DFT results

We ran r2SCAN+rVV10 with HSE06 band edges on P42/mnm MgF2(100) on Pnma SnSe(100) and found that its VBO (MgF₂ − SnSe) is -6.94 eV and its CBO (MgF₂ − SnSe) is 1.71 eV.
We ran r2SCAN+rVV10 on 1T-tantalum disulphide and found that its Drude plasma energy ħΩ_p is 4.73 eV, its root-mean-square Fermi velocity is 5.87 ×10⁵ m/s, its ρλ is 13.5 ×10⁻¹⁶ Ω m², its smallest intraband plasma frequency is 1.83 eV, its maximum plasma frequency is 5.65 eV and its electrical resistivity times electron mean free path (ρ·λ) for transport along the best axis is 9.53 ×10⁻¹⁶ Ω m². In the lab, TaS2 (P63/mmc) shows a plasma energy of 2.98 eV (single crystal, in the basal plane, in-plane reflectivity).
When NbPd₅Al₄ (P4/mmm, no. 123) is calculated with r2SCAN (remark: metallic, and in good metals electrons carry most of the heat), the ratio of bulk modulus to shear modulus is 2.81, the speed of longitudinal sound waves is 5.62 km s⁻¹, the sound velocity vT (shear mode) is 2.76 km s⁻¹, the average speed of sound is 3.10 km s⁻¹, the Debye temp. is 378 K and the minimum phonon thermal conductivity is 1.0 W/mK.
We ran r2SCAN+U on Li₃Ni₃IO₈ (R3̄m, no. 166) and found that its enthalpy of formation is -1.34 eV atom⁻¹.
When Sc₂ZrN₃ (Immm, no. 71) is calculated with r2SCAN, the unit-cell edge length a is 3.202 Å, the b lattice parameter is 4.519 Å, the cell length c is 9.603 Å, the ρ is 5.334 g/cm³ and the avg. NN distance rNN is 2.259 Å.
When CaZrFe₄Si₄ (P4/mmm, no. 123) is calculated with r2SCAN, the magnetic moment at the Zr site is 0.08 Bohr magnetons and the magnetic moment at the Fe site is 2.52 Bohr magnetons.
When (NH₄)₂ReF₆ (P3̄m1, no. 164) is calculated with r2SCAN+rVV10, the nitrogen electric field gradient (Vzz) is 0.28 ×10²¹ V/m², the EFG asymmetry parameter η at the N site is 0.00, the abs(CQ) for N is 0.141 MHz, the highest NQR transition frequency for N is 0.105 MHz, the rhenium electric field gradient (Vzz) is 4.10 ×10²¹ V/m² and the EFG asymmetry parameter η at the Re site is 0.00.
When PtS (platinous sulfide) (P4₂/m, no. 84) is calculated with r2SCAN, the first-neighbor distance r(Pt–S) is 2.32 Å.